Cs2CeNp3O12 (space group R-3m), 237Np Mössbauer spectrum by DFT (r2SCAN) -> δ(Np) relative to NpAl2 -62 mm/s
Hg1 Te3 Zn2 (space group Imm2) by DFT (r2SCAN) -> high-frequency dielectric constant ε_∞ (r2SCAN) 9.30
Ga1 La2 Ni3 (space group P63/mmc) by DFT (r2SCAN) -> G 16 GPa, modulus of elasticity 45 GPa
breyite (CaSiO3) by hybrid DFT (HSE06) -> calculated energy gap 6.6 eV
Al2 La3 Mg1 (space group P4/mmm) by DFT (PBEsol) -> N(E) within ~0.4 eV of E_F 0.754 states/eV per atom
TlUSeS2 (space group Pmmn) by r²SCAN+rVV10 -> calculated direct band gap 0.21 eV, calculated band gap including spin-orbit coupling 0.00 eV
Hf1 Rb3 Sc3 Se8 (space group R-3m), temperature: 300 K by r²SCAN+rVV10 -> wavenumber below which vibrational modes carry 50% of the heat current 35 cm⁻¹, wavenumber below which vibrational modes carry 90% of the heat current 165 cm⁻¹
Al1 La1 O5 Sr2 (space group P21/c) by an estimate of Ce³⁺'s light (r²SCAN+U ΔSCF and a learned potential's force constants, scaled to measurement) -> estimated Ce³⁺ 5d→4f emission energy 2.65 eV
Pd2 Ti1 Zr1 (space group P4/mmm) by SevenNet-0 (machine-learned potential) -> E_f -0.6 eV atom⁻¹
Cd1 Mg2 Te3 (space group Cc), Cd antisite on the Te site, under growth conditions most conducive to the defect, on the 4a site at (0.37, 0.09, 0.12) by r²SCAN+rVV10 with HSE06 band edges -> formation energy (E_F = E_g/2) 2.61 eV
CsCl-type IrGa (space group Pm-3m) by PBEsol+SOC -> electron–phonon coupling constant λ 0.22, Σλ_ν/λ for the three lowest phonon branches (ν = 1–3) 90 %, SC transition temperature (Tc) 0.00 K, anisotropic T_c 0.00 K, renormalized Sommerfeld coefficient γ_0(1 + λ_ep) 1.4 mJ/(K² mol of formula units), total density of states at E_F (spin up + spin down) 0.25 per eV per atom
Pu2C3-type Y2C3 (100) on top of kesterite-type Cu2ZnGeTe4 (001) by r²SCAN+rVV10 (remark: this method failed a lab check: work of separation) -> work of separation per unit area 2.23 J/m2
Fe1 Rh1 Ti2 (space group P4/mmm) by DFT (r2SCAN) -> site-resolved magnetic moment (Ti) -0.40 Bohr magnetons, site-resolved magnetic moment (Fe) 1.72 Bohr magnetons, site-resolved magnetic moment (Rh) 0.13 Bohr magnetons
Ag3 O12 Ti4 Y1 (space group Im-3) by DFT (r2SCAN) -> mean on-site force constant Φ_ii of Ag 152 N/m, mean on-site force constant Φ_ii of Y 90 N/m, mean on-site force constant Φ_ii of Ti 211 N/m, mean on-site force constant Φ_ii of O 164 N/m
Cu1 Sc1 Te2 (space group C2/m) by r²SCAN+rVV10 and r²SCAN -> frequency of the most intense IR-active phonon 176 cm⁻¹, maximum IR mode intensity 511 km/mol, total intensity of the IR-active modes 1303 km/mol, ω_LO,max 253 cm⁻¹
RbNdO2 (space group R-3m) by DFT (r2SCAN) -> average Rb Bader charge 0.80 e, average Nd Bader charge 2.11 e, average O Bader charge -1.46 e
NbSeI (space group R3m) by r²SCAN+rVV10 -> average vibrational frequency of the niobium atoms 190 cm⁻¹, average vibrational frequency of the selenium atoms 171 cm⁻¹, average vibrational frequency of the iodine atoms 102 cm⁻¹
Ag1 Sn3 Sr2 (space group Cm) by DFT (r2SCAN) -> wavelength of the reflectance dip 600 nm, reflectance at the dip 53 %
Al1 As3 Cs1 H5 O12 (space group Cc) by DFT (r2SCAN) -> average electron effective mass 0.49 m₀
I-42d CuInSe2(110) on I-42d CuInS2(110) by r²SCAN+rVV10 -> work of separation per unit area 1.22 J/m2, shortest film–substrate distance 2.23 angstrom, dipole potential step across the interface 0.00701 eV
Co3 Zr1 (space group R-3m) by DFT (r2SCAN) -> DOS at E_F 1.05 per eV per atom
Pt2InGe (space group Pbcm) by DFT (r2SCAN) -> ħω_p 5.55 eV, RMS Fermi velocity 8.26 ×10⁵ m/s, interconnect figure of merit ρλ 14.2 ×10⁻¹⁶ Ω m², lowest free-carrier plasma energy 4.88 eV, maximum plasma frequency 6.54 eV, ρλ product along the best axis 11.2 ×10⁻¹⁶ Ω m²
Hf2 O5 Se2 Y2 (space group I4/mmm), n-type conduction by r²SCAN+SOC -> peak thermoelectric power factor per relaxation time at 300 K 12 ×10¹⁰ W/(m K² s), peak thermoelectric power factor per relaxation time at 600 K 27 ×10¹⁰ W/(m K² s), peak thermoelectric power factor per relaxation time at 900 K 39 ×10¹⁰ W/(m K² s)
K3PuO4(OH)2·2H2O (space group P21/c) by r²SCAN+U -> energy above the convex hull 0.0 meV/atom, crystal density 3.79 g/cm3
C22H34N2Ni2O20 (space group P-1) by r²SCAN+rVV10 shifted to the HSE06 gap -> RI (long-wavelength limit) 1.66, optical dielectric constant 2.77, refractive index at a wavelength of 589 nm 1.69, optical birefringence (λ → ∞) 0.253, optical anisotropy Δn (589 nm) 0.277, Abbe number (ν_d) 35
Br4 Mn1 Rb2 (space group I4/mmm) by r²SCAN+U+rVV10 -> Néel temperature 42 K, mean-field ordering temperature 106 K, Curie-Weiss temperature θ_CW -122 K, magnon bandwidth W 11 meV, maximum spin-wave velocity 6.3 km s⁻¹
Al3 Co1 Sc4 (space group P4/mmm) by DFT (r2SCAN) -> G 49.6 GPa, modulus of elasticity 125 GPa, negative ratio of transverse to axial strain 0.26, crystal density 3.61 g/cm3, bulk modulus B 84.6 GPa, universal elastic anisotropy (A_U) 3.8
As1 Ca1 Cu1 F1 (space group P4/nmm) by hybrid DFT (HSE06) -> calculated energy gap 0.0 eV
VWMo4 (space group Cmmm) by DFT (r2SCAN) (remark: metallic, and in good metals electrons carry most of the heat) -> B/G 2.20, longitudinal sound velocity v_L 6.22 km s⁻¹, transverse sound velocity 3.31 km s⁻¹, average sound speed v_avg 3.70 km s⁻¹, Debye temperature (Θ_D) 444 K, glass limit of κ_lat 1.2 W/(m·K)
Ni7 Ta1 (space group P-6m2) by AM05+SOC -> calculated energy gap 0.0 eV
B7 Sc3 W1 (space group Cmcm) by DFT (r2SCAN) -> reflectivity (450 nm) 43 %, reflectivity (550 nm) 43 %, reflectivity (633 nm) 45 %, reflectivity (650 nm) 45 %
K2PbI4 (space group Cmmm) by r²SCAN+rVV10 -> nearest-neighbour Pb–I distance 3.25 angstrom, nearest-neighbour K–I distance 3.45 angstrom